Task: estimate the r²SCAN+SOC result for W4Ru [I4/mmm] (with the lattice vectors of W4Ag).
Answer: density of states within about 0.2 eV of the Fermi level 1.065 states/eV per atom

Task: estimate the DFT-r2SCAN result for NbW5Mo [Fmm2] (+2.25% biaxial strain in the (001) plane).
Answer: density of states within about 0.2 eV of the Fermi level 0.410 states/eV per atom and mean in-plane stress, positive in tension 9.970 GPa

Task: estimate the TM result for fcc Al (sheared by +1.12% between the [001] and [110] axes).
Answer: density of states within about 0.2 eV of the Fermi level 0.376 states/eV per atom, mean Fermi velocity 14.54 10⁵ m/s, Drude plasma energy (mean over directions) 12.20 eV, resistivity times mean free path, ρλ (mean over directions) 5.157 10⁻¹⁶ Ω m², energy relative to the unstrained cell 0.458 meV/atom and shear stress 0.616 GPa
In experiments on unstrained Al (Fm-3m), the plasma energy is 14.8 eV and the product of resistivity and mean free path is 7.6 10⁻¹⁶ Ω m² (single crystal, by Fuchs' model, residual resistivity against thickness).

Q: What does OFR2 give for InCu3O2 [R-3m] (under 10 GPa)?
A: The density of states within about 0.2 eV of the Fermi level is 0.135 states/eV per atom.